First-principles data

| formula | space group | system | measured | theory | remark | result |
|---|---|---|---|---|---|---|
| trigonal MgGeSe<sub>2</sub> | P-3m1 | n-type carriers | - | HSE06 + SOC | - | absolute Seebeck coefficient S(T = 900 K) at doping level N = 1e+18 cm⁻³ -576 μV/K; absolute Seebeck coefficient S(T = 900 K) at doping level N = 1e+19 cm⁻³ -388 μV/K; absolute Seebeck coefficient S(T = 900 K) at doping level N = 1e+20 cm⁻³ -240 μV/K; absolute Seebeck coefficient S(T = 900 K) at doping level N = 1e+21 cm⁻³ -126 μV/K |
| tetragonal VRu<sub>2</sub>Si | P4/mmm | - | - | PET-MAD-S 1.6 (machine-learned potential) | - | volume per atom 12.8 A^3/atom |
| RbIn2UBr8 (rubidium indium uranium bromide) | P2/m, #10 | - | - | r2SCAN+rVV10 | - | ⟨V<sub>Bader</sub>⟩(Rb) 28.3 Å3; ⟨V<sub>Bader</sub>⟩(In) 26.1 Å3; ⟨V<sub>Bader</sub>⟩(U) 20.5 Å3; ⟨V<sub>Bader</sub>⟩(Br) 41.1 Å3 |
| triclinic Ag<sub>3</sub>Ga<sub>2</sub>FeSeS<sub>5</sub> | P1 | - | - | PET-OMat-S (machine-learned potential) | - | G<sub>Hill</sub> 19.00 GPa; polycrystalline Young's modulus (Hill) 51.47 GPa; ν<sub>VRH</sub> 0.354; v<sub>L</sub> (polycrystal) 4.236 km/s; aggregate shear-wave velocity V<sub>S</sub> 2.013 km/s; elastic Debye temperature θ<sub>D</sub> 239.3 K |
| tetragonal AgIn<sub>5</sub>Se<sub>8</sub> | P-42m | Se<sub>In</sub>, on the 4m position with fractional coordinates 0, 0.5, 0.25 | - | r2SCAN+rVV10 with HSE06 band edges | - | unpaired electron number in the q = +1 state 0.00; unpaired electron number in the q = 0 state 1; unpaired electron number in the q = -1 state 0.00 |
| ZnHfTaN3 | R3m | - | - | r2SCAN+rVV10 | - | calculated energy gap 0.42 eV |
| filled skutterudite UFe4P12 | - | - | - | r2SCAN | - | N<sub>v</sub> at 300 K 1.1e+19 per cm³; energy separation to the next valence band of the same spin 0.07 eV; energy distance to the opposite-spin VBM 0.06 eV |
| orthorhombic Sc<sub>6</sub>Fe<sub>2</sub>Bi | Immm | - | - | r2SCAN | - | Fermi-level density of states 0.63 per eV per atom |
| orthorhombic TaMnGe | Pnma | - | - | r2SCAN | - | Mn–Ge nearest-neighbor distance 2.42 angstrom; Ta–Ge nearest-neighbor distance 2.65 angstrom |
| tetragonal Ca<sub>4</sub>GeP<sub>4</sub> | P4<sub>2</sub>/nmc | V<sub>P</sub>, growth conditions giving the lowest defect formation energy | - | r2SCAN with HSE06 band edges | further charges may be stable | charge-state +3 formation energy (E<sub>F</sub> at the VB maximum) 0.24 eV; charge-state +2 formation energy (E<sub>F</sub> at the VB maximum) 0.05 eV; charge-state +1 formation energy (E<sub>F</sub> at the VB maximum) 0.10 eV |
| tetragonal niobium oxytrichloride | P-42<sub>1</sub>m | - | NbOCl3 (P42/mnm): density = 3.05 g/cm³ | r2SCAN+rVV10 | - | energy above the hull (EAH) 0.0 meV atom⁻¹; cohesive energy 4.69 eV per atom; crystal density 3.14 g cm⁻³ |
| hexagonal Hf<sub>5</sub>BSb<sub>3</sub>(21-30) surface | P6<sub>3</sub>/mcm | - | - | r2SCAN | - | surface energy per unit area 1.23 J/m2 |
| amorphous Zr77Ti23 oxide | - | - | - | r2SCAN+rVV10 | a learned potential made the glass | harmonic specific heat at 100 K 0.181 J/g·K; harmonic specific heat at 150 K 0.294 J/g·K; harmonic specific heat at 200 K 0.382 J/g·K; harmonic specific heat at 250 K 0.447 J/g·K; harmonic specific heat at 300 K 0.495 J/g·K; harmonic specific heat at 400 K 0.555 J/g·K |
| orthorhombic Ca<sub>3</sub>PbTe<sub>4</sub> | Cmmm | - | - | HSE06 | - | calculated energy gap 2.70 eV |
| triclinic TlInP<sub>2</sub>Se<sub>6</sub> | P-1 | - | - | r2SCAN+rVV10 shifted to the HSE06 gap | - | refractive index extrapolated to infinite wavelength 2.79; ε<sub>inf</sub> 7.77; real refractive index (589 nm) 3.13; double refraction at long wavelengths 0.366; Δn at 589 nm 0.499; direct absorption onset at α = 1 μm⁻¹ 2.45 eV |
| TaAl3 on Ga2AsSb(110) | - | - | - | r2SCAN | - | interfacial energy 1.30 J/m2 |
| Y2Pt3CuSi4 | P-4m2 | - | - | r2SCAN | - | elastic shear modulus 57.9 GPa; Young's modulus (Y) 155 GPa; Poisson's ratio 0.34; crystal density 9.24 g cm⁻³; bulk modulus of elasticity 156 GPa; universal elastic anisotropy index 0.39 |
| triclinic C<sub>16</sub>H<sub>4</sub>Cl<sub>4</sub>N<sub>4</sub> | P-1 | - | - | HSE06+D3 | - | effective mass of electrons 5.89 m₀ |
| rhombohedral BiAlO<sub>3</sub> | - | sheared by +6.75% between the [1-100] and [11-20] axes | unstrained BiAlO3 (rhombohedral, R3c): static permittivity = 94.2 (ceramic, 298 K) | r2SCAN | - | low-frequency dielectric constant 49.0 |
| tetragonal ditantalum silicide | I4/mcm | at a temperature of 300 K | - | r2SCAN | metallic, and in good metals electrons carry most of the heat; the lattice part leaves out scattering by electrons, so may be too high | Wiedemann–Franz estimate of κ<sub>e</sub> at T = 300 K 21 W m-1 K-1; lattice thermal conductivity κ<sub>L</sub> in the a direction 46 W m-1 K-1; b-direction phonon thermal conductivity k<sub>ph</sub> 46 W m-1 K-1; c-axis lattice thermal conductivity 51 W m-1 K-1 |
| SrAu2Ga2 | P4/nmm | - | - | r2SCAN | - | colour parameter L* 87; a* coordinate in CIELAB color space -1; colour coordinate b* 2; colour coordinate C* (CIELAB) 2 |
| tetragonal LaNiPdSn<sub>2</sub> | P4/nmm | - | - | r2SCAN | - | C<sub>11</sub> 157 GPa; C<sub>12</sub> 52.6 GPa; C<sub>13</sub> 88.6 GPa; C<sub>33</sub> 138 GPa; C<sub>44</sub> 30.2 GPa; C<sub>66</sub> 31.9 GPa |
| EuGa2Te4 | Cccm | - | - | r2SCAN+rVV10 | - | elastic shear modulus 19.5 GPa; Young's modulus (Y) 48.1 GPa; Poisson's ratio 0.23; crystal density 5.97 g cm⁻³; bulk modulus of elasticity 29.6 GPa; universal elastic anisotropy index 0.51 |
| Li3In2 | R-3m | - | formation enthalpy = -130.5 kJ/mol, or -0.2705 eV/atom (298 K, solution calorimetry in liquid tin) | r2SCAN | - | E<sub>form</sub> -0.38 eV per atom |
| monoclinic Cs<sub>2</sub>Tl<sub>2</sub>SnBr<sub>6</sub> | C2/m | - | - | r2SCAN+rVV10 shifted to the HSE06 gap | - | refractive index extrapolated to infinite wavelength 2.01; ε<sub>inf</sub> 4.04; real refractive index (589 nm) 2.12; double refraction at long wavelengths 0.077; Δn at 589 nm 0.115; V-number 12 |
| β-brass (CuZn) | Pm-3m | - | shear modulus = 36.9 GPa (298 K, Hill average of single-crystal elastic constants, ultrasonic), Poisson's ratio = 0.356 (298 K, adiabatic, Hill average of single-crystal elastic constants, ultrasonic), C11 = 129.1 GPa (bcc, single crystal, ordered), C12 = 109.7 GPa (experiment); CuZn (bcc): Young's modulus = 98.067 GPa (polycrystal) | BLYP | - | shear modulus of a randomly oriented polycrystal 19.8 GPa; E (polycrystalline average) 55.5 GPa; polycrystalline Poisson's ratio ν 0.399; elastic stiffness c11 93.6 GPa; elastic stiffness c12 90.7 GPa; elastic stiffness c13 90.7 GPa |
| hexagonal MgAg<sub>3</sub>B | P6<sub>3</sub>/mmc | - | - | TASK | - | density of states N(E) averaged over approximately E<sub>F</sub> ± 0.2 eV 0.146 states/eV per atom |
| Fe3Ir3Ga2 | Pmmm | - | - | r2SCAN | - | ⟨q<sub>Bader</sub>⟩(Fe) 0.55 e; ⟨q<sub>Bader</sub>⟩(Ir) -0.99 e; ⟨q<sub>Bader</sub>⟩(Ga) 0.66 e |
| tetragonal MgBeTe<sub>2</sub> | I-42d | at a temperature of 600 K | - | r2SCAN+rVV10 | - | phonon thermal conductivity in the a direction inside one 100 nm grain 4.2 W m-1 K-1; lattice thermal conductivity κ<sub>L</sub> of an individual 100 nm crystallite along the b axis 4.2 W m-1 K-1; lattice thermal conductivity along the c axis within a single 100 nm grain 3.8 W m-1 K-1 |
| Ti2HgCl4 | C2/m | - | - | rVV10 | - | B<sub>0</sub> 21 GPa |
| monoclinic Ba<sub>2</sub>SrWO<sub>6</sub> | P2<sub>1</sub>/c | - | - | r2SCAN + SOC | - | VB spin splitting 0.00 meV; α (VB spin splitting) 0.00 eV Å; conduction band spin-splitting energy 0.00 meV; spin-splitting coefficient α<sub>CB</sub> 0.00 eV Å |
| rhombohedral KBBF | R-3c | - | - | r2SCAN | - | ⟨V<sub>Bader</sub>⟩(K) 20.1 Å3; ⟨V<sub>Bader</sub>⟩(Be) 1.3 Å3; ⟨V<sub>Bader</sub>⟩(B) 1.7 Å3; ⟨V<sub>Bader</sub>⟩(O) 15.2 Å3; ⟨V<sub>Bader</sub>⟩(F) 17.2 Å3 |